Calculated properties

Compound & Symmetry & Case & Theory & Remark & Result & observed \\
\hline
SnCuAu$_2$ & No. 160 & - & r²SCAN & metallic, and in good metals electrons carry most of the heat & electronic thermal conductivity at 300 K from the Wiedemann–Franz law (PBEsol) 58 W/mK; K/μ 12.7; longitudinal elastic wave velocity (v$_l$) 2.97 km/s; transverse speed of sound 0.79 km/s; average sound speed v$_{avg}$ 0.90 km/s; Debye temperature (Θ$_D$) 101 K; amorphous limit of the lattice thermal conductivity 0.36 W/mK & - \\
Ba$_2$GeTe$_2$Se$_2$ & No. 11 & aluminum on the germanium site, under the most favorable growth conditions for the defect & r2SCAN+rVV10 with HSE06 band edges & further charges may be stable & formation energy for E$_F$ in the middle of the band gap 0.21 eV & - \\
RhCoTiGe & No. 216 & - & r2SCAN + SOC & - & spin magnetisation 0.43 T & - \\
β-CdTeO$_3$ & No. 62 & - & r²SCAN & - & a-axis lattice constant 7.491 angstrom; lattice parameter b 14.557 angstrom; length of lattice vector c 11.071 angstrom & a = 7.458, b = 14.522, c = 11.046 Å (293 K, diffraction, on the paper's own axes) \\
CoAg$_2$F$_4$ & No. 61 & - & r2SCAN+U & - & average Ag Bader charge 0.78 e; average Co Bader charge 1.54 e; average F Bader charge -0.77 e & - \\
(110)-oriented η-Mn$_3$N$_2$ surface & - & film thickness 5.9 Å & HSEsol & not the ground state & DOS within ~0.2 eV of E$_F$ 0.262 states/eV per atom; spin polarization around the Fermi energy 43.63 %; largest local magnetic moment (spin contribution) 3.952 μB & - \\
MnZr$_3$Hf$_3$Te$_2$ & No. 189 & - & r²SCAN & - & net magnetic moment μ 0.3 μB/atom & - \\
Pb(110) with a Fe$_3$Al$_2$Si$_4$(010) overlayer & - & - & r2SCAN+rVV10 & - & interfacial work of separation 1.98 J/m2; closest atomic contact across the interface 2.84 angstrom; contact potential V$_c$ 0.357 eV & - \\
K5H4F & R-3m & +2.4% shear strain between [0001] and [11-20] & GGA-PBEsol & - & strain energy 0.510 meV per atom; shear stress τ 0.322 GPa & - \\
Mg2PN3 & Cmc21 & Cu on Mg's site & HSE & - & ε(−1/0) − E$_v$ 1.66 eV; E$_c$ − ε(−1/0) 3.41 eV & - \\
AlSc$_3$GeO$_8$ & No. 8 & - & MACE-MPA-0+D3(BJ) (machine-learned potential) & - & atomic volume 11 Å^3/atom & - \\
BeSnPAs & I212121 & - & PET-OMat-S (machine-learned potential) & - & Voigt–Reuss–Hill shear modulus 43.78 GPa; E$_{VRH}$ 107.4 GPa; isotropic Poisson ratio (VRH) 0.227; polycrystalline longitudinal elastic wave velocity v$_l$ 5.228 km/s; transverse wave speed c$_T$ in a polycrystalline solid 3.108 km/s; Debye temperature (elastic) 369.1 K & - \\
AlHf$_4$AsN$_2$ & No. 187 & - & GGA-PBEsol & - & softest optical mode frequency at q = 0 (negative if unstable) 70.32 cm^-1; basal-plane ρ$_e$-ph at 300 K 30.27 uOhm cm; e-ph resistivity at 300 K (I ∥ c) 42.52 uOhm cm; electron-phonon coupling constant λ 0.330; electron mean free path at 300 K 7.229 nm & - \\
Ga$_5$CuY$_2$ & No. 107 & - & r²SCAN & - & Y 4d electron count per atom (filled states) 2.3; centre of gravity of the occupied Y 4d states with respect to the Fermi energy -2.30 eV; Cu 3d electron count per atom (filled states) 9.7; centre of gravity of the occupied Cu 3d states with respect to the Fermi energy -3.09 eV; Ga 4s electron count per atom (filled states) 1.1; centre of gravity of the occupied Ga 4s states with respect to the Fermi energy -6.23 eV & - \\
HgS & No. 217 & - & r2SCAN+rVV10 shifted to the HSE06 gap & - & long-wavelength refractive index 2.55; ε$_{inf}$ 6.51; real part of the complex refractive index at 589 nm 2.65; photon energy at which the direct absorption coefficient reaches 1 μm⁻¹ 1.19 eV; computed absorption onset energy minus bandgap 0.11 eV; photon energy at which the direct absorption coefficient reaches 10 μm⁻¹ 2.22 eV & HgS (red, hexagonal, P3121): refractive index = 2.85 (at 589 nm, lower of two listed values); HgS (β, cubic, F-43m): electronic permittivity = 11.3 \\
Sn$_2$Ba$_3$ & No. 96 & indium on the tin site & r2SCAN with HSE06 band edges & - & no. of unpaired electrons for defect charge +1 2; no. of unpaired electrons for defect charge 0 1; no. of unpaired electrons for defect charge -1 0.00 & - \\
CdAuLaSb$_2$ & No. 156 & - & vdW-DF3-opt2 & - & softest optical mode frequency at q = 0 (negative if unstable) 48.84 cm^-1 & - \\
CuIrCaGe$_2$ & No. 119 & - & r²SCAN & metallic, and in good metals electrons carry most of the heat & K/μ 2.81; longitudinal elastic wave velocity (v$_l$) 4.32 km/s; transverse speed of sound 2.12 km/s; average sound speed v$_{avg}$ 2.38 km/s; Debye temperature (Θ$_D$) 272 K; amorphous limit of the lattice thermal conductivity 0.70 W/mK & - \\
NiMoTi$_2$ & No. 123 & - & TM & - & DOS within ~0.2 eV of E$_F$ 0.957 states/eV per atom & - \\
Ag$_3$SbS$_4$ & No. 121 & conduction-band electrons & HSE06 + SOC & - & max. power factor/τ (Seebeck magnitude ≥ 100 μV/K, T = 600 K) 4.4 ×10¹⁰ W/(m K² s); max. power factor/τ (Seebeck magnitude ≥ 100 μV/K, T = 900 K) 8.8 ×10¹⁰ W/(m K² s) & - \\
HfYNO$_2$ & No. 24 & external pressure of 5 GPa & TASK & - & hole effective mass m$_h$* harmonically averaged over directions 1.008 m_0 & - \\
SnRh$_6$Ba$_2$As & No. 148 & - & r²SCAN & - & spectral width of the hyperbolic regime 0.00 eV; average interband dielectric loss factor ε″ over the 800–2500 nm band 32 & - \\
TiFeLa$_2$Se$_6$ & No. 225 & - & r²SCAN & doubtful & net magnetic moment μ 0.4 μB/atom & - \\
SnHgAg$_2$SeS$_3$ & No. 8 & - & r2SCAN+rVV10 & - & K$_0$ 51 GPa & - \\